Computed values

When ordered W0.5Mo0.5Se2 (Pm, no. 6) is calculated with SevenNet-0+D3(BJ) (machine-learned potential), the enthalpy of formation is -0.70 eV atom⁻¹.

We ran MACE-MPA-0 (machine-learned potential) on BaScAl2O6 (R-3, no. 148) and found that its enthalpy of formation is -3.00 eV atom⁻¹.

When rock-salt RbH (Fm-3m) is calculated with rVV10, the enthalpy of formation is -0.25 eV atom⁻¹. Experimentally, RbH (Fm-3m) has a formation enthalpy of -52.3 kJ/mol (powder, tabulated standard enthalpy of formation).

When CuInSiTe4 (I-4, no. 82) is calculated with r2SCAN meta-GGA, the enthalpy of formation is -0.25 eV atom⁻¹.

We ran DFT (PBEsol) on Heusler VFe2Ga and found that its enthalpy of formation is -0.38 eV atom⁻¹.

We ran r2SCAN meta-GGA on La2Ir3Ge5 (Ibam, no. 72) and found that its enthalpy of formation is -0.83 eV atom⁻¹.

We ran r2SCAN meta-GGA on PtScO2 (R-3m, no. 166) and found that its enthalpy of formation is -2.37 eV atom⁻¹.

When palladium(II) sulfate (PdSO4) (P42/m, no. 84) is calculated with r2SCAN meta-GGA, the enthalpy of formation is -1.07 eV atom⁻¹.